Calculated properties

Calculations on Mn2YB2 [I4/mmm, No. 139] with DFT-PBEsol yield a magnetic moment of 0.3 μB/atom.
With DFT-r2SCAN, we obtain for Np3Rb2Te6 [C2/m, No. 12] a magnetic moment of 1.0 μB/atom.
Calculations on Zr2TmTe3 [P-62m, No. 189] with r2SCAN+rVV10 (remark: 4f moments left out) yield a magnetic moment of 0.0 μB/atom.
Calculations on FeCu5O8 [F-43m, No. 216] with r2SCAN+U yield a magnetic moment of 0.2 μB/atom.
Calculations on HfNpLa2N4 [P2/m, No. 10] with DFT-r2SCAN yield a magnetic moment of 0.0 μB/atom.
Calculations on NiLa5Te2 [Pbam, No. 55] with r2SCAN+rVV10 yield a magnetic moment of 0.2 μB/atom.
With DFT-r2SCAN, we obtain for O3-potassium chromium disulfide a magnetic moment of 0.8 μB/atom.
Calculations on Rh3Fe2 [C2/m, No. 12] with DFT-r2SCAN yield a magnetic moment of 0.0 μB/atom.
With r2SCAN+U, we obtain for CoSb2O6 [P42/mnm] a magnetic moment of 0.0 μB/atom.
Calculations on Zr2Ca5Sb4 [P-4m2, No. 115] with DFT-r2SCAN yield a magnetic moment of 0.0 μB/atom.
With r2SCAN+U+rVV10, we obtain for VMg3I8 [R-3m, No. 166] a magnetic moment of 0.0 μB/atom.
Calculations on Au3V2Nb2 [P3m1, No. 156] with DFT-PBEsol (remark: not the ground state) yield a magnetic moment of 0.1 μB/atom.
With DFT-r2SCAN, we obtain for K3CaB2O6 [P-3m1, No. 164] (remark: the magnetic order is undecided) a magnetic moment of 0.1 μB/atom.
Calculations on CeSr2Cs3O6 [C2/m, No. 12] with DFT-r2SCAN yield a magnetic moment of 0.1 μB/atom.
In experiments on MnNiRhSn (L2_1 Heusler, Fm-3m), the saturation moment per atom is 1.01 μB. Calculations on MnNiRhSn [F-43m] with DFT-r2SCAN yield a magnetic moment of 1.2 μB/atom.
Calculations on TiBi6F22 [P-1, No. 2] with DFT-r2SCAN yield a magnetic moment of 0.0 μB/atom.
With DFT-r2SCAN, we obtain for CuTiSiAs [P4/nmm, No. 129] a magnetic moment of 0.0 μB/atom.
With DFT-r2SCAN, we obtain for TaMoFe4 [P-3m1] (-1.2% biaxial strain in the (0001) plane) a magnetic moment of 1.3 μB/atom.
With r2SCAN+rVV10, we obtain for ordered VSe1.5S0.5 [P-6m2, No. 187] a magnetic moment of 0.0 μB/atom.
Experimentally, FeSi (phase not stated) has a saturation moment per atom of 0.1 μB (5 K, disordered alloy, per Fe atom, magnetisation measurements). With r2SCAN+rVV10, we obtain for epsilon-FeSi [P213] (remark: in its own antiferromagnetic order) a magnetic moment of 0.0 μB/atom.
Experimentally, unstrained Fe0.5Ni0.5 (alloy, Fm-3m) has a saturation moment per atom of 1.65 μB (magnetisation). Calculations on tetrataenite (FeNi) (under +1.2% shear between [001] and [100]) with TPSS yield a magnetic moment of 1.6 μB/atom.
With DFT-r2SCAN, we obtain for Sc7N [P63/mmc] (remark: the magnetic order is undecided) a magnetic moment of 0.5 μB/atom.
Calculations on CrIrO4 [Cmmm] with DFT-r2SCAN (remark: the magnetic order is undecided) yield a magnetic moment of 0.2 μB/atom.
Calculations on Nb2RbPSe10 [Pc, No. 7] with HSEsol yield a magnetic moment of 0.0 μB/atom.
With DFT-r2SCAN, we obtain for Pd20Ce3Ge6 [Fm-3m, No. 225] a magnetic moment of 0.0 μB/atom.
With DFT-r2SCAN, we obtain for NpTa3O10 [Fddd] a magnetic moment of 0.0 μB/atom.
Calculations on MgCa3S4 [Pm-3m, No. 221] with r2SCAN+rVV10 yield a magnetic moment of 0.0 μB/atom.
With r2SCAN+rVV10, we obtain for CrTl4Se4 [C2/m, No. 12] a magnetic moment of 0.3 μB/atom.
With r2SCAN+rVV10, we obtain for KOsBr6 [C2/c] a magnetic moment of 0.0 μB/atom.
With DFT-PBEsol, we obtain for Al2PtRu2IrMn2 [P-4m2, No. 115] (using the Mn2IrCo2PtAl2 cell parameters) a magnetic moment of 0.9 μB/atom.
Calculations on defect chalcopyrite cadmium thiogallate [I-4, No. 82] with DFT-r2SCAN yield a magnetic moment of 0.0 μB/atom.
Calculations on Be4As2S [P-4m2, No. 115] with r2SCAN+rVV10 yield a magnetic moment of 0.0 μB/atom.